Computed values

Q: What does AM05 give for Fr2ZnCdI6 (No. 164)?
A: The reciprocal of the direction-averaged inverse hole effective mass is 0.854 m_0.

Task: estimate the DFT (r2SCAN) result for ScFe4As2 (No. 136).
Answer: computed energy gap 0.00 eV

Task: estimate the r2SCAN + SOC result for holes in CsCOF3 (P21/c) (remark: The holes are so heavy that they may hop rather than move in bands, which the calculation assumes).
Answer: thermopower at 900 K for a doping level of 1e+18 cm⁻³ 903 μV/K, thermopower at 900 K for a doping level of 1e+19 cm⁻³ 705 μV/K, thermopower at 900 K for a doping level of 1e+20 cm⁻³ 506 μV/K and thermopower at 900 K for a doping level of 1e+21 cm⁻³ 307 μV/K

Task: estimate the DFT-PBEsol result for Ti3Nb2Au (No. 123) (remark: doubtful).
Answer: phonon-induced electrical resistivity parallel to the basal plane at room temperature 53.48 μΩ-cm, c-axis resistivity due to electron-phonon scattering at room temperature 154.7 μΩ-cm, electron-phonon interaction constant lambda 1.488 and electron mean free path (EMFP) at room temperature 1.159 nm

Q: What does HSE06 + SOC give for holes in CaMgGe (Pnma)?
A: The maximum power factor per unit relaxation time (PF/τ) at room temperature is 5.3 ×10¹⁰ W/(m K² s) and the maximum power factor per unit relaxation time (PF/τ) at 900 K is 34 ×10¹⁰ W/(m K² s).

Task: estimate the DFT (r2SCAN) result for SrCa2YRh (No. 123).
Answer: EFG Vzz (Sr) 1.48 ×10²¹ V/m², Sr-site field-gradient asymmetry parameter 0.00, magnitude of CQ(Sr) 10.9 MHz, position of the highest-frequency peak in the strontium NQR spectrum 1.82 MHz, EFG Vzz (Ca) -4.75 ×10²¹ V/m² and Ca-site field-gradient asymmetry parameter 0.13

Q: What does r2SCAN+rVV10 shifted to the HSE06 gap give for PbSnCl6 (No. 148)?
A: The static refractive index n(0) is 1.98, the ε_inf is 3.93, the refractive index at 589 nm is 2.05, the Δn(λ → ∞) is 0.017, the birefringence value (Δn) at λ = 589 nm is 0.021 and the Abbe coefficient is 19.

Task: estimate the DFT (r2SCAN) result for Mg3Pd2Ga (No. 227).
Answer: elastic stiffness C11 165 GPa, elastic stiffness C12 53.6 GPa and elastic stiffness C44 35.1 GPa

Q: What does DFT (r2SCAN) give for amorphous Ga57In43 oxide (remark: a learned potential made the glass)?
A: The low-frequency dielectric constant is 14.569.

Q: What does DFT (r2SCAN) give for Ti2MnCoRh2Ga2 (No. 115)?
A: The mean atoms-in-molecules (AIM) basin volume for Ti is 9.6 Å^3, the mean atoms-in-molecules (AIM) basin volume for Mn is 12.9 Å^3, the mean atoms-in-molecules (AIM) basin volume for Co is 13.2 Å^3, the mean atoms-in-molecules (AIM) basin volume for Rh is 19.1 Å^3 and the mean atoms-in-molecules (AIM) basin volume for Ga is 13.4 Å^3.

Task: estimate the r2SCAN+U result for a neutral O vacancy in V3O5 (P2/c) (site 4g at 0.42 0.15 0.86, O-rich).
Answer: ΔM_net 2 μB

Task: estimate the DFT (r2SCAN) result for Li2Ag2Au2InAl (No. 115).
Answer: EFG Vzz (Al) 0.37 ×10²¹ V/m², Al-site field-gradient asymmetry parameter 0.00, magnitude of CQ(Al) 1.33 MHz and position of the highest-frequency peak in the aluminum NQR spectrum 0.398 MHz

Q: What does r2SCAN+rVV10 give for C5H4ClN2O2Rh (P21/c)?
A: The volume is 12.7 Å^3/atom.
When it is measured, the volume is 13.30 Å³/atom (180 K, diffraction).

Task: estimate the r2SCAN+rVV10 with HSE06 band edges result for a film of ZrSi2(021) on ZnSe(110) (remark: this method failed a lab check: a barrier's change between two metals on one substrate).
Answer: electron Schottky barrier 0.558 eV and hole Schottky barrier 1.78 eV

Task: estimate the hybrid DFT (HSE06) result for Mg2CaBN3 (No. 194).
Answer: computed minimum vertical band gap 1.872 eV

Q: What does hybrid DFT (HSE06) give for In5Zn (No. 12) (remark: doubtful: it relaxed to a cell whose proportions differ from the given one's by over 8%)?
A: The E_form is 0.05 eV atom⁻¹.

Q: What does r2SCAN+U give for NiTiO3 (R3c) (at 600 K)?
A: The median phonon MFP for thermal transport is 17 nm, the median velocity of the phonons responsible for heat conduction is 3.9 km s⁻¹ and the median relaxation time of heat-carrying phonons is 3.7 ps.

Task: estimate the DFT (r2SCAN) result for the O 1s XPS peak of Ba2BiCoO6 (No. 139) (reference: IrO2, in space group 136).
Answer: initial-state contribution to the core-level shift -2.36 eV

Q: What does r2SCAN+SOC give for Zr2SnS5Te (No. 1) (remark: doubtful: it includes the strain energy of another functional's geometry)?
A: The E_form is -1.22 eV atom⁻¹.

Q: What does DFT-PBEsol give for Al5P2As2N (No. 160)?
A: The volume is 19.2 Å^3/atom.

Task: estimate the DFT (r2SCAN) result for Sr4RuO6 (No. 167) (at 300 K).
Answer: frequency at which the normalised accumulated lattice thermal conductivity reaches 50% 65 1/cm and frequency at which the normalised accumulated lattice thermal conductivity reaches 90% 203 1/cm

Task: estimate the hybrid DFT (HSE06) result for CuAlSnSe4 (No. 82).
Answer: computed energy gap 1.80 eV
Measurements on CuAlSnSe4 (tetragonal) find a band gap of 1.9 eV.

Task: estimate the DFT (r2SCAN) result for La2Ag2Ga3 (No. 12).
Answer: imaginary part of the dielectric constant due to interband transitions at 0.5 eV 62, imaginary part of the dielectric constant due to interband transitions at 0.75 eV 44, imaginary part of the dielectric constant due to interband transitions at 1 eV 40, imaginary part of the dielectric constant due to interband transitions at 1.25 eV 33, imaginary part of the dielectric constant due to interband transitions at 1.5 eV 24 and imaginary part of the dielectric constant due to interband transitions at 2 eV 22

Task: estimate the DFT (LDA) result for the (110) YScAgCu surface (No. 216) (4.8 Å film).
Answer: E_vac − EF 2.79 eV

Q: What does r2SCAN+rVV10 give for At2Br (No. 5)?
A: The electron effective mass is 0.78 m_0.

Q: What does HSE06+D3(BJ) give for GeBiSe3 (No. 148)?
A: The E_form is -0.37 eV atom⁻¹.

Q: What does DFT (r2SCAN) give for BaPd4SnP2 (No. 123)?
A: The DOS at the Fermi level is 0.59 per eV per atom.

Task: estimate the r2SCAN + SOC result for Cd3Se2S (No. 9).
Answer: thermopower S (undoped, best-conducting direction, 600 K) -692 μV/K, thermopower S (undoped, best-conducting direction, 900 K) -453 μV/K, intrinsic S at T = 600 K along the principal axis with the second-largest σ -732 μV/K, intrinsic S at T = 900 K along the principal axis with the second-largest σ -474 μV/K, undoped Seebeck coefficient along the third-best conducting direction at 600 K -742 μV/K and undoped Seebeck coefficient along the third-best conducting direction at 900 K -486 μV/K

Q: What does DFT (r2SCAN) give for Zn2Si2AsP3 (No. 5)?
A: The αh is 0.157, the hole polaron stabilization energy is 7.4 meV and the effective LO phonon energy ħω_LO is 47 meV.

Task: estimate the DFT (r2SCAN) result for BaGe(BO3)2 (R-3).
Answer: K/G 2.31, P-wave velocity VP 6.46 km s⁻¹, transverse sound velocity 3.38 km s⁻¹, mean acoustic wave velocity 3.78 km s⁻¹, ΘD 496 K and amorphous limit of the lattice thermal conductivity 1.4 W/(m K)

Q: What does r2SCAN+rVV10 give for Sn(NH2)2F2 (No. 12) (at 300 K)?
A: The frequency at which the normalised accumulated lattice thermal conductivity reaches 50% is 61 1/cm.

Task: estimate the r2SCAN with HSE06 band edges result for a nitrogen-for-oxygen substitution (N_O) in NaBa3TaO6 (No. 167) (remark: further charges may be stable).
Answer: (0/-1) acceptor level above the valence band 2.16 eV and (0/-1) acceptor level below the conduction band 2.76 eV